tetragonal Al2Ge7Se (I-4m2) was studied in r²SCAN+rVV10, where its atomic volume equals 23.1 Å3/atom.

Sc2Ni3ZnSb3 (Imm2) was studied in r²SCAN+rVV10, where its atomic volume equals 18.1 Å3/atom.

orthorhombic Nb6Cr5Ni (Immm) ([001] axis strained uniaxially by -1.2%) was studied in HSE06, where its atomic volume equals 14.4 Å3/atom.

monoclinic Sc2In2P3F3 (C2) was studied in PET-MAD-S 1.6 (machine-learned potential), where its atomic volume equals 20.4 Å3/atom.

hexagonal U2Co3Si (P63/mmc) was studied in r2SCAN, where its atomic volume equals 14.1 Å3/atom.

Within r²SCAN+U, orthorhombic Ba2VO4 (Pnma) is found to have an atomic volume of 17.2 Å3/atom.

Within r²SCAN+D3(BJ), monoclinic As2SSe2 (C2/m) is found to have an atomic volume of 23.6 Å3/atom.

Within r2SCAN, orthorhombic Ti2Zn (Cmcm) is found to have an atomic volume of 16.1 Å3/atom.

orthorhombic vanadium(II) sulfide (VS) (Pnma) ((001) plane strained biaxially by -0.5%) was studied in vdW-DF2, where its atomic volume equals 15.1 Å3/atom. Experiment gives unstrained VS (Pnma) a volume of 14.11 Å³/atom (diffraction).

rhombohedral SrAl2ZrO6 (R32) was studied in r2SCAN, where its atomic volume equals 10.2 Å3/atom.

Within mBEEF, monoclinic CrAuSe4 (P2/m) is found to have an atomic volume of 23.2 Å3/atom.

TiCoNi2Sb4 (P4/mmm) was studied in r²SCAN+rVV10, where its atomic volume equals 20.9 Å3/atom.